formula & symmetry & system & functional & calculated bandgap [eV] & measured \\
\hline
trigonal Mn$_2$Pt$_5$Co & P3m1 & +3% equibiaxial strain in (0001) & MS0 & 0.00 & - \\
tetragonal Sr$_3$GeO$_5$ & P4/ncc & - & HSE06 & 4.63 & - \\
cubic NaCaCoH$_6$ & F-43m & at the lattice parameters of NaSrCoH$_6$ & optB88-vdW & 1.94 & - \\
trigonal Ta$_2$NbC$_3$ & P-3m1 & (10-10) face, 8.2 Å thick film & PBEsol & 0.00 & - \\
tetragonal Mg$_2$CdHgTe$_4$ & I-4 & - & LDA & 0.91 & - \\
ZnAs & Pbca & - & HSE06+D3 & 0.94 & band gap = 0.9 eV (diffuse reflectance) \\
In2BiSbSe4 & P2/m & -1.6% biaxial strain in the (001) plane & HSEsol & 0.00 & - \\
tetragonal TiZnBi & I4/mmm & - & PBEsol+DMFT & 0.00 & - \\
tetragonal ZnCrTe2 & I-42d & - & HSE06 & 0.00 & - \\
tetragonal TiCo$_2$Al$_5$ & I4/mmm & - & HSE12 & 0.00 & - \\
monoclinic Mn$_2$Cl$_2$BrI & Cm & ferromagnetic alignment & B3PW91 & 3.02 & - \\
CsAg2MnBr8 & P-1 & - & HSE06 & 0.00 & - \\
monoclinic Ba$_2$NpVS$_6$ & C2/m & - & HSE06 & 0.99 & - \\
orthorhombic Rb$_5$Tl$_3$O & Cmcm & - & HSE06 & 0.34 & - \\
orthorhombic K$_4$SrSi$_3$O$_9$ & Ama2 & - & HSE06 & 5.97 & - \\
monoclinic Ba$_2$GeSi$_3$O$_{10}$ & P2$_1$ & - & HSE06 & 6.10 & - \\
tetragonal Mg$_7$Ge$_2$Bi$_2$ & P-4m2 & start: r²SCAN & GW (G₀W₀@r²SCAN) & 1.10 & - \\
tetragonal CoNi$_{12}$Rh$_3$ & P4/mmm & - & HSE06 & 0.00 & - \\
hexagonal NiCo$_6$Ge & P-6m2 & -0.75% equibiaxial strain in (0001) & LDA & 0.00 & - \\
spinel nickel cobalt sulfide & - & - & HSE06 & 0.00 & band gap = 0 eV (spinel, metallic, no gap) \\
orthorhombic aluminum tetraoxycarbide & Cmc2$_1$ & - & evGW0 & 6.51 & - \\
triclinic Hf$_2$NbV$_5$S$_{12}$ & P1 & - & r²SCAN & 0.74 & - \\
trigonal PdInSb & P3m1 & - & OFR2 & 0.00 & - \\
monoclinic Ti$_2$V$_3$Si$_4$ & P2$_1$/c & (100) face, 12.1 Å thick film & WC & 0.00 & - \\